formula  space group  theory  result  measured
orthorhombic PbYb2Se4  Pnma  hybrid DFT (HSE06)  calculated smallest direct band-gap energy Eg,dir 1.32 eV  -
hexagonal LiHgBO3  P-6  hybrid DFT (HSE06)  calculated smallest direct band-gap energy Eg,dir 2.87 eV  -
triclinic TlAg2MoCl8  P-1  hybrid DFT (HSE06)  calculated smallest direct band-gap energy Eg,dir 1.81 eV  -
monoclinic TlCdFeCl5  C2/c  hybrid DFT (HSE06)  calculated smallest direct band-gap energy Eg,dir 3.67 eV; calculated Eg^SOC 3.64 eV  -
rhombohedral Na3Y3US8  R-3m  DFT (r2SCAN)  calculated smallest direct band-gap energy Eg,dir 0.96 eV; calculated Eg^SOC 0.83 eV  -
cubic TlBa2TaO6  Fm-3m  hybrid DFT (HSE06)  calculated smallest direct band-gap energy Eg,dir 4.31 eV; theoretical density 8.45 g cm⁻³; energy relative to the most stable decomposition products -34 meV per atom  -
orthorhombic SrCaZnSbP  Cmc2_1  hybrid DFT (HSE06)  calculated smallest direct band-gap energy Eg,dir 1.38 eV; calculated Eg^SOC 0.61 eV; calculated smallest direct gap including spin–orbit coupling (SOC) 1.34 eV  -
halite (sodium chloride)  -  hybrid DFT (HSE06)  calculated smallest direct band-gap energy Eg,dir 6.56 eV; calculated Eg^SOC 6.52 eV  band gap = 8.97 eV, band gap = 8.5 eV